GeVF₅ in C2/c, no. 15
functional: r2SCAN+U
μ_V: 1.52 Bohr magnetons

K3CeU3S8 in R-3m
functional: r2SCAN+rVV10
μ_Ce: 0.99 Bohr magnetons

EuRb₄Br₆ in R-3c, no. 167
functional: r2SCAN+rVV10
μ_Eu: 6.89 Bohr magnetons

C10H16N6NiO6 in P21/c
functional: r2SCAN+rVV10
μ_Ni: 1.60 Bohr magnetons

RuCr₅Ta₆ in Immm, no. 71
functional: r2SCAN
μ_Ru: 0.05 Bohr magnetons

CrLiGe₂O₆ pyroxene
functional: r2SCAN+U
μ_Cr: 2.39 Bohr magnetons
expt.: ordered moment 2.33 μB (monoclinic pyroxene, low-temperature, powder, for Cr, neutron diffraction)

TiNpI₆ in P-31m, no. 162
functional: r2SCAN+U+rVV10
μ_Np: 3.81 Bohr magnetons
μ_Ti: -0.91 Bohr magnetons

Mn4Co8GaSi3 in R-3m
functional: r2SCAN
μ_Ga: -0.07 Bohr magnetons

Ag2Mn2InS6 in C2/m
functional: r2SCAN
μ_Ag: -0.06 Bohr magnetons
μ_Mn: 3.60 Bohr magnetons

Pu₃Na₅O₁₂ in P-62m, no. 189
functional: r2SCAN+U
μ_Pu: 1.65 Bohr magnetons

Ta2NbFe8Ga in P3m1
functional: r2SCAN
μ_Nb: -0.39 Bohr magnetons
μ_Ga: -0.07 Bohr magnetons

PuClF₂ in Cmcm, no. 63
functional: r2SCAN
μ_Pu: 4.50 Bohr magnetons

Ba2CoB6O12 in R-3
functional: r2SCAN+U
μ_Co: 2.67 Bohr magnetons

PtRh₂Co₈ in C2/m, no. 12
functional: r2SCAN
μ_Rh: 0.87 Bohr magnetons
μ_Pt: 0.40 Bohr magnetons